First-principles data

1. Al₃Sr₃Si₂SbO₁₄ [No. 150], -1.5% biaxial strain in the (0001) plane: MACE-MPA-0 (machine-learned potential) cell volume per atom 12.9 Å^3/atom
2. Al₂Rb₂As₂O₇ [No. 164]: r²SCAN E_above_hull 0.0 meV atom⁻¹, cohesive energy per atom 4.96 eV per atom, calculated density 3.61 g/cm^3
3. FrRbI2 [R-3m]: r²SCAN+rVV10 main component Vzz of the EFG tensor at I 0.055 ×10²¹ V/m², EFG asymmetry parameter η at the I site 0.00, abs(CQ) for I 0.921 MHz, position of the highest-frequency peak in the iodine NQR spectrum 0.276 MHz
4. α-Al₂O₃ [No. 167], Ca_Al-Ga_Al complex: r²SCAN association energy ((Ca_Al–Ga_Al)⁺² from Ca_Al⁺² + Ga_Al⁰, > 0 is attractive) 0.04 eV, association energy ((Ca_Al–Ga_Al)⁺¹ from Ca_Al⁺¹ + Ga_Al⁰, > 0 is attractive) 0.04 eV, association energy ((Ca_Al–Ga_Al)⁰ from Ca_Al⁰ + Ga_Al⁰, > 0 is attractive) 0.04 eV, association energy ((Ca_Al–Ga_Al)⁻¹ from Ca_Al⁻¹ + Ga_Al⁰, > 0 is attractive) 0.01 eV
5. MoNiN₂ [No. 160]: r²SCAN modulus of elasticity in shear 155 GPa, elastic modulus (E) 394 GPa
6. Rh2In3 [P-3m1]: r²SCAN main component Vzz of the EFG tensor at Rh -1.35 ×10²¹ V/m², EFG asymmetry parameter η at the Rh site 0.00
7. Ga₃Ag₂Ca [No. 191]: r²SCAN minimum silver–gallium bond distance d_min 2.72 Å, minimum calcium–silver bond distance d_min 3.16 Å
8. ordered TaTe₀.₅S₁.₅ [No. 44]: r²SCAN+rVV10 ρλ product along the least favorable axis 353 ×10⁻¹⁶ Ω m²
9. ordered Mg₁.₅Cd₀.₅OS [No. 5]: LDA ⟨ε∞⟩ 4.596, directionally averaged long-wavelength refractive index 2.144
10. AlB3N4 [P-43m]: HSE06+BSE n at 589 nm including e–h interaction 2.196
11. CsNa₂Cl₃·2H₂O [No. 15], conduction electrons: r²SCAN with spin–orbit coupling thermopower at 900 K for a doping level of 1e+18 cm⁻³ -528 uV/K, thermopower at 900 K for a doping level of 1e+19 cm⁻³ -332 uV/K, thermopower at 900 K for a doping level of 1e+20 cm⁻³ -150 uV/K
12. Rb₅CsH₆ [No. 12]: r²SCAN with spin–orbit coupling spin splitting of the valence band 0.00 meV, k-linear spin-splitting coefficient of the valence band 0.00 eV Å, CB spin splitting 0.00 meV, conduction-band spin-splitting coefficient α 0.00 eV Å
13. Zn₅Ag₂Pt [No. 139]: r²SCAN B0 124 GPa
14. IrY₆Si₂ [No. 189]: r²SCAN imaginary part of the interband dielectric function at 0.5 eV 37, imaginary part of the interband dielectric function at 0.75 eV 39, imaginary part of the interband dielectric function at 1 eV 39, imaginary part of the interband dielectric function at 1.25 eV 30, imaginary part of the interband dielectric function at 1.5 eV 19, imaginary part of the interband dielectric function at 2 eV 11
15. zinc-blende GaAs: GGA-PBEsol unit-cell edge length a 5.661 Å, calculated density 5.295 g/cm^3, mean nearest-neighbor separation 2.451 Å, d_min(Ga–any atom) 2.451 Å [lab value: a = 5.653 Å (cubic zinc blende, XRD peak at bulk reference position), density 5.31 g/cm³ (cubic, 298 K)]
16. ZrNa₂Ge₂O₇ [No. 2]: r²SCAN main component Vzz of the EFG tensor at Zr -3.47 ×10²¹ V/m², EFG asymmetry parameter η at the Zr site 0.80, abs(CQ) for Zr 14.8 MHz, position of the highest-frequency peak in the zirconium NQR spectrum 4.04 MHz
17. AgGeAsO6 [P312]: r²SCAN highest magnetic moment on any atom 0.69 Bohr magnetons, magnetic polarization J 0.00 T, energy change from FM to the most stable non-FM ordering -98 meV per magnetic atom
18. MnAsO4 [P21/c]: r²SCAN+U stiffness coefficient c11 128 GPa, stiffness coefficient c12 68.5 GPa, stiffness coefficient c13 38.5 GPa, stiffness coefficient c22 196 GPa, stiffness coefficient c23 52.4 GPa, stiffness coefficient c33 114 GPa
19. Rb2K2BeAsP [R3m], -3% uniaxial strain along [11-20]: GGA-PBEsol cell volume per atom 33.8 Å^3/atom
20. Al₃Ni₂Ru(101) surface [No. 123], 11.2 Å film: LDA work function Φ 4.68 eV
21. SrCa2Br6 [C2/m]: HSE calculated Eg 5.66 eV
22. Ca3In2Si3O12 [Ia-3d], In on Ca's site: DD-RSH-CAM (remark: further charges may be stable) transition level (+1/-1) above Ev 5.62 eV, transition level (+1/-1) below Ec 1.91 eV
23. Ga₅Ni₆Mn [No. 65]: r²SCAN magnetization M 0.00 μ_B/atom
24. VIrGe [F-43m], (311) surface, ending in Ir over Ge, from the bulk band edges: r²SCAN CBM depth below vacuum 4.29 eV
25. rhombohedral Sb₂Te₃ [No. 166], V_Sb migration, ion charge: 3, path: the easiest: HSE06 on a learned potential's paths Em 1.18 eV
26. cubic CoSi₂(110)/α-SrTa₂O₆(001) interface: r²SCAN+rVV10 with HSE06 band edges (remark: this method failed a lab check: a barrier's change between two metals on one substrate) barrier height ΦBn 0.57 eV, barrier height ΦBp 4.23 eV
27. Ga₄Au₅Ba₂ [No. 69]: r²SCAN abs(CQ) for Ga 19.4 MHz, position of the highest-frequency peak in the gallium NQR spectrum 10.9 MHz
28. SbO2F [Cc], Cl on O's site, site 4a at 0.07 0.08 0.75: r²SCAN with HSE06 band edges (remark: further charges may be stable) unpaired-spin count for q = +1 0.00, unpaired-spin count for q = 0 1
29. CdLiKTe₂ [No. 119], on the lattice of KLiMgTe2: HSE calculated smallest direct gap 2.200 eV
30. orthorhombic SnCaO₃: PBE+D3 isotropic shear modulus 80.1 GPa, polycrystalline Young's modulus E 204 GPa, isotropic transverse contraction ratio 0.274, second-order elastic constant C11 278 GPa, second-order elastic constant C12 92.4 GPa, second-order elastic constant C13 109 GPa [lab value: shear modulus 88 GPa (powder, ultrasonic interferometry)]
31. In₄CuNi [No. 97]: GGA-PBEsol cell volume per atom 18.5 Å^3/atom
32. Co₅MoWNb [No. 38], V_W⁰ center, 32-atom cell, from the pure elements: r²SCAN+rVV10 (remark: doubtful) ΔEf 2.74 eV